We ran r2SCAN meta-GGA on molybdenum phosphide (MoP) (Pnma, #62) and found that its E_above_hull is 99 meV atom⁻¹, its cohesive energy per atom is 5.12 eV/atom, its DOS at the Fermi level is 0.47 per eV per atom, its band value of the electronic specific heat coefficient is 2.22 mJ/(mol K²) and its ρ is 7.26 g/cm^3. When MoP (P-6m2) is measured, the Sommerfeld coefficient is 2.38 mJ/(mol K²) (from the heat capacity, on a single crystal). When MoP (hexagonal, P-6m2) is measured, the density is 7.34 g/cm³ (298 K).
We ran PBEsol+DMFT on VFeRhPt (Pmmm, #47) (+1% uniaxial strain parallel to [001]) and found that its γ is 33.548 mJ/(mol K²).
We ran r2SCAN meta-GGA on Fe3GeC (C2/c, #15) and found that its E_above_hull is 206 meV atom⁻¹, its cohesive energy per atom is 4.95 eV/atom, its DOS at the Fermi level is 0.22 per eV per atom, its band value of the electronic specific heat coefficient is 2.55 mJ/(mol K²) and its ρ is 7.49 g/cm^3.
When V4N (Pm-3m, #221) is calculated with PBEsol+DMFT, the γ is 20.385 mJ/(mol K²).
When Sc4Ru3Ir (Im-3m) is calculated with PET-OMAD-S (machine-learned potential), the isotropically averaged linear thermal expansion coefficient (TEC) at 300 K is 9.156 ppm/K, the Grüneisen γ(300 K) is 1.659, the isobaric heat capacity at 300 K is 188.72 J/(mol K) and the standard entropy at 298.15 K is 246.56 J/(mol K).
When ZrNi2Sn (Fm-3m, #225) is calculated with PBEsol+DMFT, the γ is 5.648 mJ/(mol K²). As measured, it has a Sommerfeld coefficient of 8.36 mJ/(mol K²) (Heusler).
When MgIr2In (Fm-3m) is calculated with DFT (PBEsol), the minimum optical phonon frequency ω_min at the Γ point (imaginary modes negative) is 128.9 1/cm, the isotropically averaged linear thermal expansion coefficient (TEC) at 300 K is 9.060 ppm/K, the Grüneisen γ(300 K) is 2.009, the isobaric heat capacity at 300 K is 95.48 J/(mol K) and the standard entropy at 298.15 K is 135.80 J/(mol K).
We ran r2SCAN meta-GGA on W4Mo3 (C2/m, #12) and found that its E_above_hull is 5 meV atom⁻¹, its cohesive energy per atom is 6.97 eV/atom, its DOS at the Fermi level is 0.47 per eV per atom, its band value of the electronic specific heat coefficient is 7.70 mJ/(mol K²), its ρ is 15.37 g/cm^3 and its formation energy E_f calculated with spin–orbit coupling (SOC) is 0.007 eV/atom.
When TiP2O6F2 (P-3, #147) is calculated with r2SCAN+rVV10, the 50 K vibrational entropy is 13 J/(mol K), the 100 K vibrational entropy is 46 J/(mol K), the 200 K vibrational entropy is 118 J/(mol K), the 298 K vibrational entropy is 180 J/(mol K), the 600 K vibrational entropy is 327 J/(mol K) and the 1000 K vibrational entropy is 453 J/(mol K).
When MgZn3Se4 (P-43m) is calculated with r2SCAN meta-GGA, the constant-volume heat capacity (Cv, 50 K) is 64.0 J/(mol K), the constant-volume heat capacity (Cv, 100 K) is 128.0 J/(mol K), the constant-volume heat capacity (Cv, 200 K) is 175.2 J/(mol K), the constant-volume heat capacity (Cv, 298 K) is 188.0 J/(mol K), the constant-volume heat capacity (Cv, 600 K) is 196.8 J/(mol K) and the constant-volume heat capacity (Cv, 1000 K) is 198.4 J/(mol K).
We ran r2SCAN meta-GGA on Ba3Au2Ga4 (C2/m, #12) and found that its E_above_hull is 52 meV atom⁻¹, its cohesive energy per atom is 3.33 eV/atom, its DOS at the Fermi level is 0.54 per eV per atom, its band value of the electronic specific heat coefficient is 11.34 mJ/(mol K²), its ρ is 6.98 g/cm^3 and its formation energy E_f calculated with spin–orbit coupling (SOC) is -0.640 eV/atom.
When orthorhombic ditungsten carbide (W2C) is calculated with r2SCAN meta-GGA, the heat capacity per unit mass at 300 K is 0.160 kJ/(kg K) and the electronic specific heat Cel is 0.9 J/(mol K).
We ran r2SCAN meta-GGA on CoSn4 (I41/acd, #142) and found that its E_above_hull is 85 meV atom⁻¹, its cohesive energy per atom is 3.47 eV/atom, its DOS at the Fermi level is 0.37 per eV per atom, its band value of the electronic specific heat coefficient is 4.35 mJ/(mol K²), its ρ is 7.95 g/cm^3 and its formation energy E_f calculated with spin–orbit coupling (SOC) is 0.088 eV/atom.
When WMn2Al2Si4 (I4/mmm, #139) (double counting: fixed, bands: pbesol, kelvin: 600) is calculated with PBEsol+DMFT at 600 K with a fixed double counting, the smaller of the magnetic-ion shares of the valence and conduction band edge states in DMFT, taken as 0 when no gap exists or a wide band sets it is 0.00 % and the electronic heat capacity coefficient by DMFT is 9.9 mJ/(mol K²).
We ran r2SCAN+rVV10 on indium monosulfide (InS) (C2/m, #12) and found that its 50 K vibrational entropy is 10.8 J/(mol K), its 100 K vibrational entropy is 26.6 J/(mol K), its 200 K vibrational entropy is 52.4 J/(mol K), its 298 K vibrational entropy is 70.2 J/(mol K), its 600 K vibrational entropy is 103.8 J/(mol K) and its 1000 K vibrational entropy is 129.0 J/(mol K). When InS (Pnnm) is measured, the standard entropy is 67 J/(mol K) (298.15 K).
When Na2CoMn2S6 (C2/m, #12) is calculated with r2SCAN meta-GGA, the E_above_hull is 38 meV atom⁻¹, the cohesive energy per atom is 3.74 eV/atom, the DOS at the Fermi level is 0.30 per eV per atom, the band value of the electronic specific heat coefficient is 7.7 mJ/(mol K²) and the ρ is 3.30 g/cm^3.
We ran r2SCAN meta-GGA on LaYRu2Sn2 (Cm, #8) and found that its E_above_hull is 72 meV atom⁻¹, its cohesive energy per atom is 5.08 eV/atom, its DOS at the Fermi level is 0.33 per eV per atom, its band value of the electronic specific heat coefficient is 4.62 mJ/(mol K²), its ρ is 7.92 g/cm^3 and its formation energy E_f calculated with spin–orbit coupling (SOC) is -0.552 eV/atom.
We ran PBEsol+DMFT on Rh4Ni (Immm) and found that its γ is 22.720 mJ/(mol K²).
We ran r2SCAN meta-GGA on Ho2Al (Pnma) and found that its E_above_hull is 0.0 meV atom⁻¹, its DOS at the Fermi level is 0.73 per eV per atom, its band value of the electronic specific heat coefficient is 5.13 mJ/(mol K²) and its ρ is 7.69 g/cm^3.
When LuAg6O8Cl (Fm-3m, #225) is calculated with r2SCAN meta-GGA, the E_above_hull is 0.0 meV atom⁻¹, the cohesive energy per atom is 3.64 eV/atom, the DOS at the Fermi level is 0.58 per eV per atom, the band value of the electronic specific heat coefficient is 21.8 mJ/(mol K²) and the ρ is 6.83 g/cm^3.
When Nb2CS MAX phase (P63/mmc) is calculated with r2SCAN meta-GGA, the constant-volume heat capacity (Cv, 50 K) is 14.8 J/(mol K), the constant-volume heat capacity (Cv, 100 K) is 41.2 J/(mol K), the constant-volume heat capacity (Cv, 200 K) is 69.2 J/(mol K), the constant-volume heat capacity (Cv, 298 K) is 82.0 J/(mol K), the constant-volume heat capacity (Cv, 600 K) is 94.4 J/(mol K) and the constant-volume heat capacity (Cv, 1000 K) is 97.6 J/(mol K).
When L12 TiZn3 is calculated with DFT (PBEsol), the isotropically averaged linear thermal expansion coefficient (TEC) at 300 K is 13.85 ppm/K, the Grüneisen γ(300 K) is 1.710, the isobaric heat capacity at 300 K is 98.36 J/(mol K) and the standard entropy at 298.15 K is 133.92 J/(mol K).
When Fe2Ni5Pt2 (C2/m) is calculated with r2SCAN meta-GGA, the E_above_hull is 128 meV atom⁻¹, the cohesive energy per atom is 4.97 eV/atom, the DOS at the Fermi level is 0.75 per eV per atom, the band value of the electronic specific heat coefficient is 15.93 mJ/(mol K²), the ρ is 12.09 g/cm^3 and the formation energy E_f calculated with spin–orbit coupling (SOC) is -0.084 eV/atom.
When Y2CuAu (Fm-3m, #225) is calculated with r2SCAN meta-GGA, the isotropically averaged linear thermal expansion coefficient (TEC) at 300 K is 12.77 ppm/K, the Grüneisen γ(300 K) is 1.762, the isobaric heat capacity at 300 K is 101.24 J/(mol K) and the standard entropy at 298.15 K is 188.04 J/(mol K).
We ran r2SCAN+U on h-MnScO3 and found that its constant-volume heat capacity (Cv, 50 K) is 7.5 J/(mol K), its constant-volume heat capacity (Cv, 100 K) is 30.0 J/(mol K), its constant-volume heat capacity (Cv, 200 K) is 71.5 J/(mol K), its constant-volume heat capacity (Cv, 298 K) is 94.0 J/(mol K), its constant-volume heat capacity (Cv, 600 K) is 115.5 J/(mol K) and its constant-volume heat capacity (Cv, 1000 K) is 121.0 J/(mol K).
We ran r2SCAN meta-GGA on IrSb2 (Pnnm) and found that its E_above_hull is 43 meV atom⁻¹, its cohesive energy per atom is 4.46 eV/atom, its DOS at the Fermi level is 0.31 per eV per atom, its band value of the electronic specific heat coefficient is 2.19 mJ/(mol K²), its ρ is 10.64 g/cm^3 and its formation energy E_f calculated with spin–orbit coupling (SOC) is -0.380 eV/atom. When IrSb2 (arsenopyrite, P21/c) is measured, the density is 11.17 g/cm³ (298 K).
We ran r2SCAN meta-GGA on Y2Fe2Si2C (C2/m, #12) and found that its 50 K vibrational entropy is 7.7 J/(mol K), its 100 K vibrational entropy is 39.2 J/(mol K), its 200 K vibrational entropy is 109.2 J/(mol K), its 298 K vibrational entropy is 163.8 J/(mol K), its 600 K vibrational entropy is 275.1 J/(mol K) and its 1000 K vibrational entropy is 361.2 J/(mol K).
When Co3PtNi2 (P2/m, #10) (+1.5% uniaxial strain parallel to [010]) is calculated with PBEsol+DMFT, the γ is 111.72 mJ/(mol K²).
When Hf3Cu4Ge4 (Immm, #71) is calculated with r2SCAN meta-GGA, the E_above_hull is 46 meV atom⁻¹, the cohesive energy per atom is 4.97 eV/atom, the DOS at the Fermi level is 0.40 per eV per atom, the band value of the electronic specific heat coefficient is 10.4 mJ/(mol K²), the ρ is 10.59 g/cm^3 and the formation energy E_f calculated with spin–orbit coupling (SOC) is -0.403 eV/atom.
When a (11-20) film of PtPdNi2 (about 8 Å thick) is calculated with PBEsol+DMFT, the γ is 49.20 mJ/(mol K²).
We ran r2SCAN meta-GGA on gamma-potassium nitrate (KNO3) and found that its 50 K vibrational entropy is 17.0 J/(mol K), its 100 K vibrational entropy is 50.0 J/(mol K), its 200 K vibrational entropy is 96.0 J/(mol K), its 298 K vibrational entropy is 127.5 J/(mol K), its 600 K vibrational entropy is 193.5 J/(mol K) and its 1000 K vibrational entropy is 250.5 J/(mol K). As measured, KNO3 (orthorhombic G0_2 type, Pnma) has a standard entropy of 132.9 J/(mol K) (298 K).
We ran r2SCAN meta-GGA on Hf3Nb2B6 (Cmmm) and found that its E_above_hull is 9 meV atom⁻¹, its cohesive energy per atom is 7.17 eV/atom, its DOS at the Fermi level is 0.25 per eV per atom, its band value of the electronic specific heat coefficient is 6.4 mJ/(mol K²), its ρ is 10.31 g/cm^3 and its formation energy E_f calculated with spin–orbit coupling (SOC) is -0.890 eV/atom.